Table 2. First ionization energy of some elements
Element	IE (kJ/mol)
aluminum	578
potassium	419